Tungsten (W)
Electron affinity: 0.82 eV

Iodine (I)
Electron affinity: 3.06 eV

Chlorine (Cl)
Electron affinity: 3.61 eV

Astatine (At)
Electron affinity: 2.42 eV